Simulation summary

RuAl2 (No. 70) (at 4 GPa) was studied in GGA-PBEsol, where its lowest optical phonon at the zone centre (negative if imaginary) equals 139.1 cm⁻¹, its mean linear thermal expansion coefficient at 300 K equals 7.219 10⁻⁶/K, its mean Grüneisen parameter at 300 K equals 1.624, its heat capacity at constant pressure at 300 K equals 64.29 J/(mol K) and its entropy at 298.15 K equals 63.12 J/(mol K). Measurements on RuAl2 (orthorhombic TiSi2 type, Fddd) at ambient pressure find a heat capacity of 62.01 J/(mol K) (ceramic, 300 K, laser flash).
TiAuAl (No. 216) was studied in GGA-PBEsol, where its lowest optical phonon at the zone centre (negative if imaginary) equals 228.5 cm⁻¹, its mean linear thermal expansion coefficient at 300 K equals 7.938 10⁻⁶/K, its mean Grüneisen parameter at 300 K equals 1.511, its heat capacity at constant pressure at 300 K equals 68.88 J/(mol K), its entropy at 298.15 K equals 86.76 J/(mol K) and its birefringence (extraordinary less ordinary index) equals 0.000.
Within PET-OMAD-S (machine-learned potential), HfSeH2 (No. 160) is found to have a lowest optical phonon at the zone centre (negative if imaginary) of 184.4 cm⁻¹, a mean linear thermal expansion coefficient at 300 K of 3.607 10⁻⁶/K, a thermal expansion coefficient across the c axis at 300 K of 3.716 10⁻⁶/K, a thermal expansion coefficient along the c axis at 300 K of 3.389 10⁻⁶/K, a mean Grüneisen parameter at 300 K of 0.652 and a heat capacity at constant pressure at 300 K of 56.72 J/(mol K).
Y3ScO (No. 221) was studied in GGA-PBEsol, where its lowest optical phonon at the zone centre (negative if imaginary) equals 142.2 cm⁻¹, its mean linear thermal expansion coefficient at 300 K equals 12.02 10⁻⁶/K, its mean Grüneisen parameter at 300 K equals 1.432, its heat capacity at constant pressure at 300 K equals 122.45 J/(mol K) and its entropy at 298.15 K equals 169.60 J/(mol K).